Simulation summary

Crystal, Symmetry, Case, Functional, Volume [Å³/atom], experiment
K₃MnCr₂S₆, "C2/m, monoclinic", -, r2SCAN meta-GGA, 20.7, -
Ag₄RhNi, "I422, tetragonal", -, HSE06 hybrid DFT, 17.0, -
IrSnTe₄, "P2/m, monoclinic", P2/m order with 67% unlike pairs, PET-MAD-S 1.6 (machine-learned potential), 28.1, -
NbIrCuAl₅, "P3m1, trigonal", -, PET-OMat-S (machine-learned potential), 15.8, -
Pb5ZnS3Te3, P3m1, -, GGA-PBEsol, 27.7, -
Ag₅BiO₅, "C2/m, monoclinic", -, MACE-MPA-0 (machine-learned potential), 15.2, -
Cd₇BeS₆Se₂, "P3m1, trigonal", +2% biaxial strain in the (11-20) plane, r2SCAN meta-GGA, 25.3, -
AuPbAs, "P2₁3, cubic", -, SOGGA, 22.8, -
MnOCl₃, "P4₂/mnm, tetragonal", -, r²SCAN+U+rVV10, 19.6, -
DyZnGa, P63/mmc, -, r2SCAN meta-GGA, 19.8, -
Mg₂CdO₃, "P-6m2, hexagonal", -, SCAN+rVV10, 12.7, -
Mg2SeS, P-4m2, -3% uniaxial strain along [100], PBEsol+D3(BJ), 23.3, -
Sr₂MgAg₃As₄, "P-4m2, tetragonal", -, r2SCAN meta-GGA, 22.6, -
Ta₂Zn₃Ge, "P6₃/mmc, hexagonal", -, r2SCAN meta-GGA, 14.7, -
Zn₂Al₃GaSe₈, "R-3m, rhombohedral", -, r2SCAN meta-GGA, 21.4, -
C₂₂H₂₄S₂, "P-1, triclinic", -, r²SCAN+D3(BJ), 9.1, "volume = 9.79 Å³/atom (300 K, diffraction)"